First-principles data

With r²SCAN, we obtain for tetragonal AuRh$_{2}$Zr (P4/mmm) a volume of 16 Å³ per atom.
With r²SCAN, we obtain for triclinic Cu$_{2}$SiO$_{3}$ (P1) a volume of 13 Å³ per atom.
Calculations on tetragonal Pt$_{14}$NiCr (P4/mmm) with r²SCAN yield a volume of 15 Å³ per atom.
Calculations on tetragonal AlCd$_{2}$AgTe$_{4}$ (I$\bar{4}$2m) with TM yield a volume of 32 Å³ per atom.
With LAK, we obtain for orthorhombic GaY (Cmcm) a volume of 25 Å³ per atom. As measured, GaY (Cmcm) has a volume of 23.79 Å³/atom (diffraction).
Calculations on monoclinic TaLaSr$_{2}$O$_{6}$ (C2/m) (-3% biaxial strain in the (001) plane) with GGA-PBEsol yield a volume of 15 Å³ per atom.
Calculations on Ag4SnSb (P4mm) with vdW-DF yield a volume of 23 Å³ per atom.
Calculations on monoclinic ZrCu$_{2}$GeO$_{6}$ (C2/c) with r²SCAN yield a volume of 12 Å³ per atom.